Computed values

## AgMg2AlS4 in I-42m, at 600 K
DFT-r2SCAN results
lattice thermal conductivity along the a axis: 1.6 W/(m K)
κ<sub>L</sub>,b: 1.6 W/(m K)
lattice part of the thermal conductivity along c: 1.8 W/(m K)

## Zn2SnGeP4 in I-4, at 300 K
DFT-r2SCAN results
lattice thermal conductivity along the a axis: 33 W/(m K)
κ<sub>L</sub>,b: 33 W/(m K)
lattice part of the thermal conductivity along c: 32 W/(m K)

## BaP<sub>15</sub> in No. 2, at 300 kelvin
r2SCAN+rVV10 results
remark: metallic, and in good metals electrons carry most of the heat; the lattice part leaves out scattering by electrons, so may be too high
lattice thermal conductivity κ<sub>L</sub>: 3.1 W/(m K)
isotopically pure lattice thermal conductivity: 3.1 W/(m K)
κ<sub>L</sub> at 100 nm grain size: 2.2 W/(m K)
lattice heat diffusivity: 1.9 mm²/s
C<sub>V</sub>: 1.60 MJ/(m³ K)
heat-capacity-weighted anharmonic phonon linewidth as a percentage of frequency: 1.3

## half-Heusler IrTiAs, at 300 kelvin
DFT-r2SCAN results
lattice thermal conductivity κ<sub>L</sub>: 25 W/(m K)
isotopically pure lattice thermal conductivity: 26 W/(m K)
κ<sub>L</sub> at 100 nm grain size: 12 W/(m K)
lattice heat diffusivity: 11 mm²/s
C<sub>V</sub>: 2.23 MJ/(m³ K)
heat-capacity-weighted anharmonic phonon linewidth as a percentage of frequency: 0.40

## RhPtCuS<sub>4</sub> in No. 74, at 600 kelvin
DFT-r2SCAN results
lattice thermal conductivity κ<sub>L</sub>: 8.1 W/(m K)
isotopically pure lattice thermal conductivity: 8.1 W/(m K)
κ<sub>L</sub> at 100 nm grain size: 4.6 W/(m K)
lattice heat diffusivity: 3.5 mm²/s
C<sub>V</sub>: 2.32 MJ/(m³ K)
heat-capacity-weighted anharmonic phonon linewidth as a percentage of frequency: 1.5

## TaON in No. 109, at 600 kelvin
DFT-r2SCAN results
lattice thermal conductivity κ<sub>L</sub>: 5.9 W/(m K)
isotopically pure lattice thermal conductivity: 5.9 W/(m K)
κ<sub>L</sub> at 100 nm grain size: 4.1 W/(m K)
lattice heat diffusivity: 2.1 mm²/s
C<sub>V</sub>: 2.88 MJ/(m³ K)
heat-capacity-weighted anharmonic phonon linewidth as a percentage of frequency: 5.2

## Sr2CeO4 in Pbam, at 600 K
DFT-r2SCAN results
lattice thermal conductivity κ<sub>L</sub>: 3.1 W/(m K)
isotopically pure lattice thermal conductivity: 3.1 W/(m K)
κ<sub>L</sub> at 100 nm grain size: 2.5 W/(m K)
lattice heat diffusivity: 1.3 mm²/s
C<sub>V</sub>: 2.44 MJ/(m³ K)
heat-capacity-weighted anharmonic phonon linewidth as a percentage of frequency: 5.3

## Ca2PtRhO6 in C2/m, at 300 K
DFT-r2SCAN results
lattice thermal conductivity κ<sub>L</sub>: 20 W/(m K)
isotopically pure lattice thermal conductivity: 20 W/(m K)
κ<sub>L</sub> at 100 nm grain size: 13 W/(m K)
lattice heat diffusivity: 7.1 mm²/s
C<sub>V</sub>: 2.82 MJ/(m³ K)
heat-capacity-weighted anharmonic phonon linewidth as a percentage of frequency: 0.86

## Ba<sub>7</sub>TiB<sub>6</sub>O<sub>18</sub> in No. 148, at 600 kelvin
DFT-r2SCAN results
lattice thermal conductivity κ<sub>L</sub>: 0.82 W/(m K)
isotopically pure lattice thermal conductivity: 0.82 W/(m K)
κ<sub>L</sub> at 100 nm grain size: 0.78 W/(m K)
lattice heat diffusivity: 0.33 mm²/s
C<sub>V</sub>: 2.45 MJ/(m³ K)
heat-capacity-weighted anharmonic phonon linewidth as a percentage of frequency: 7.6

## corundum-type Ta<sub>2</sub>Mg<sub>4</sub>O<sub>9</sub>, at 600 kelvin
DFT-r2SCAN results
lattice thermal conductivity κ<sub>L</sub>: 3.9 W/(m K)
isotopically pure lattice thermal conductivity: 3.9 W/(m K)
κ<sub>L</sub> at 100 nm grain size: 3.0 W/(m K)
lattice heat diffusivity: 1.1 mm²/s
C<sub>V</sub>: 3.53 MJ/(m³ K)
heat-capacity-weighted anharmonic phonon linewidth as a percentage of frequency: 3.9

## CrMnCoO<sub>4</sub> in No. 91, at 300 kelvin
r2SCAN+U results
lattice thermal conductivity along the a axis: 17 W/(m K)
κ<sub>L</sub>,b: 17 W/(m K)
lattice part of the thermal conductivity along c: 15 W/(m K)

## MnSbS<sub>2</sub>Br in No. 12, at 300 kelvin
r2SCAN+rVV10 results
lattice thermal conductivity along the a axis: 1.1 W/(m K)
κ<sub>L</sub>,b: 2.3 W/(m K)
lattice part of the thermal conductivity along c: 1.2 W/(m K)

## In<sub>2</sub>Ca<sub>3</sub>As<sub>4</sub> in No. 58, at 300 kelvin
r2SCAN+rVV10 results
lattice thermal conductivity along the a axis: 1.4 W/(m K)
κ<sub>L</sub>,b: 1.5 W/(m K)
lattice part of the thermal conductivity along c: 3.0 W/(m K)

## In<sub>4</sub>MnMgSe<sub>8</sub> in No. 160, at 600 kelvin
r2SCAN+rVV10 results
lattice thermal conductivity κ<sub>L</sub>: 1.5 W/(m K)
isotopically pure lattice thermal conductivity: 1.5 W/(m K)
κ<sub>L</sub> at 100 nm grain size: 1.0 W/(m K)
lattice heat diffusivity: 0.92 mm²/s
C<sub>V</sub>: 1.61 MJ/(m³ K)
heat-capacity-weighted anharmonic phonon linewidth as a percentage of frequency: 6.6

## In<sub>5</sub>P<sub>3</sub>S<sub>3</sub> in No. 25, at 600 kelvin
r2SCAN+rVV10 results
lattice thermal conductivity κ<sub>L</sub>: 2.4 W/(m K)
isotopically pure lattice thermal conductivity: 2.4 W/(m K)
κ<sub>L</sub> at 100 nm grain size: 1.7 W/(m K)
lattice heat diffusivity: 1.6 mm²/s
C<sub>V</sub>: 1.54 MJ/(m³ K)
heat-capacity-weighted anharmonic phonon linewidth as a percentage of frequency: 3.5

## PbTi2O5 in Pmmn, at 300 K
DFT-r2SCAN results
lattice thermal conductivity along the a axis: 4.1 W/(m K)
κ<sub>L</sub>,b: 3.0 W/(m K)
lattice part of the thermal conductivity along c: 1.4 W/(m K)

## CuGa3As2Se2 in P-4m2, at 600 K
DFT-r2SCAN results
lattice thermal conductivity κ<sub>L</sub>: 4.8 W/(m K)
isotopically pure lattice thermal conductivity: 4.8 W/(m K)
κ<sub>L</sub> at 100 nm grain size: 2.8 W/(m K)
lattice heat diffusivity: 2.6 mm²/s
C<sub>V</sub>: 1.83 MJ/(m³ K)
heat-capacity-weighted anharmonic phonon linewidth as a percentage of frequency: 3.1

## MoCa<sub>2</sub>N<sub>3</sub> in No. 2, at 600 kelvin
DFT-r2SCAN results
lattice thermal conductivity κ<sub>L</sub>: 2.1 W/(m K)
isotopically pure lattice thermal conductivity: 2.1 W/(m K)
κ<sub>L</sub> at 100 nm grain size: 1.8 W/(m K)
lattice heat diffusivity: 0.80 mm²/s
C<sub>V</sub>: 2.56 MJ/(m³ K)
heat-capacity-weighted anharmonic phonon linewidth as a percentage of frequency: 6.3

## Mo<sub>2</sub>CaBa<sub>3</sub>O<sub>9</sub> in No. 5, at 600 kelvin
r2SCAN+U results
lattice thermal conductivity along the a axis: 1.5 W/(m K)
κ<sub>L</sub>,b: 1.7 W/(m K)
lattice part of the thermal conductivity along c: 1.4 W/(m K)

## SnMnMgO<sub>4</sub> in No. 74, at 300 kelvin
r2SCAN+U results
lattice thermal conductivity κ<sub>L</sub>: 18 W/(m K)
isotopically pure lattice thermal conductivity: 18 W/(m K)
κ<sub>L</sub> at 100 nm grain size: 7.8 W/(m K)
lattice heat diffusivity: 6.7 mm²/s
C<sub>V</sub>: 2.65 MJ/(m³ K)
heat-capacity-weighted anharmonic phonon linewidth as a percentage of frequency: 1.3

## GaScSr<sub>2</sub>S<sub>5</sub> in No. 36, at 300 kelvin
DFT-r2SCAN results
lattice thermal conductivity κ<sub>L</sub>: 2.6 W/(m K)
isotopically pure lattice thermal conductivity: 2.6 W/(m K)
κ<sub>L</sub> at 100 nm grain size: 1.9 W/(m K)
lattice heat diffusivity: 1.5 mm²/s
C<sub>V</sub>: 1.66 MJ/(m³ K)
heat-capacity-weighted anharmonic phonon linewidth as a percentage of frequency: 1.7

## YGeF<sub>7</sub> in No. 14, at 600 kelvin
DFT-r2SCAN results
lattice thermal conductivity along the a axis: 1.9 W/(m K)
κ<sub>L</sub>,b: 1.8 W/(m K)
lattice part of the thermal conductivity along c: 1.9 W/(m K)

## ordered AuSe<sub>0.5</sub>S<sub>0.5</sub> in No. 8, at 300 kelvin
r2SCAN+rVV10 results
lattice thermal conductivity κ<sub>L</sub>: 9.1 W/(m K)
isotopically pure lattice thermal conductivity: 9.2 W/(m K)
κ<sub>L</sub> at 100 nm grain size: 6.0 W/(m K)
lattice heat diffusivity: 5.3 mm²/s
C<sub>V</sub>: 1.72 MJ/(m³ K)
heat-capacity-weighted anharmonic phonon linewidth as a percentage of frequency: 0.62

## dehydrated dioptase (CuSiO<sub>3</sub>), at 600 kelvin
DFT-r2SCAN results
lattice thermal conductivity κ<sub>L</sub>: 3.5 W/(m K)
isotopically pure lattice thermal conductivity: 3.5 W/(m K)
κ<sub>L</sub> at 100 nm grain size: 2.6 W/(m K)
lattice heat diffusivity: 1.5 mm²/s
C<sub>V</sub>: 2.32 MJ/(m³ K)
heat-capacity-weighted anharmonic phonon linewidth as a percentage of frequency: 2.6

## HgCd4Se5 in R3m, at 300 K
r2SCAN+rVV10 results
lattice thermal conductivity along the a axis: 1.6 W/(m K)
κ<sub>L</sub>,b: 1.6 W/(m K)
lattice part of the thermal conductivity along c: 0.93 W/(m K)

## MnBaO<sub>2</sub>Se in No. 63, at 300 kelvin
DFT-r2SCAN results
lattice thermal conductivity κ<sub>L</sub>: 8.3 W/(m K)
isotopically pure lattice thermal conductivity: 8.4 W/(m K)
κ<sub>L</sub> at 100 nm grain size: 6.6 W/(m K)
lattice heat diffusivity: 4.9 mm²/s
C<sub>V</sub>: 1.68 MJ/(m³ K)
heat-capacity-weighted anharmonic phonon linewidth as a percentage of frequency: 1.7

## t-NbLaO<sub>4</sub>, at 300 kelvin
DFT-r2SCAN results
lattice thermal conductivity along the a axis: 3.3 W/(m K)
κ<sub>L</sub>,b: 3.3 W/(m K)
lattice part of the thermal conductivity along c: 2.6 W/(m K)

## MnCO3 in #13, temperature: 300 K
r2SCAN+U results
lattice thermal conductivity along the a axis: 4.3 W/(m K)
κ<sub>L</sub>,b: 3.9 W/(m K)
lattice part of the thermal conductivity along c: 4.0 W/(m K)
lab value: MnCO3 (R-3c): thermal conductivity 3.85 W/(m K) (polycrystal, 97% dense, 304 K, measured on a machined disk)

## ZnP<sub>2</sub> in No. 33, at 600 kelvin
DFT-r2SCAN results
lattice thermal conductivity κ<sub>L</sub>: 9.3 W/(m K)
isotopically pure lattice thermal conductivity: 9.5 W/(m K)
κ<sub>L</sub> at 100 nm grain size: 3.8 W/(m K)
lattice heat diffusivity: 4.6 mm²/s
C<sub>V</sub>: 2.02 MJ/(m³ K)
heat-capacity-weighted anharmonic phonon linewidth as a percentage of frequency: 1.9

## ScP<sub>5</sub> in No. 11, at 300 kelvin
DFT-r2SCAN results
lattice thermal conductivity κ<sub>L</sub>: 10 W/(m K)
isotopically pure lattice thermal conductivity: 10 W/(m K)
κ<sub>L</sub> at 100 nm grain size: 6.6 W/(m K)
lattice heat diffusivity: 5.4 mm²/s
C<sub>V</sub>: 1.86 MJ/(m³ K)
heat-capacity-weighted anharmonic phonon linewidth as a percentage of frequency: 0.77

## Sr<sub>6</sub>P<sub>3</sub>N in No. 148, at 600 kelvin
r2SCAN+rVV10 results
lattice thermal conductivity κ<sub>L</sub>: 1.3 W/(m K)
isotopically pure lattice thermal conductivity: 1.3 W/(m K)
κ<sub>L</sub> at 100 nm grain size: 1.1 W/(m K)
lattice heat diffusivity: 1.0 mm²/s
C<sub>V</sub>: 1.31 MJ/(m³ K)
heat-capacity-weighted anharmonic phonon linewidth as a percentage of frequency: 5.3

## L1₁-ordered CuPt, at 600 kelvin
DFT-r2SCAN results
remark: metallic, and in good metals electrons carry most of the heat; by r2SCAN, their part is 220 W/(m K) at 300 K; the lattice part leaves out scattering by electrons, so may be too high
lattice thermal conductivity along the a axis: 3.0 W/(m K)
κ<sub>L</sub>,b: 3.0 W/(m K)
lattice part of the thermal conductivity along c: 2.2 W/(m K)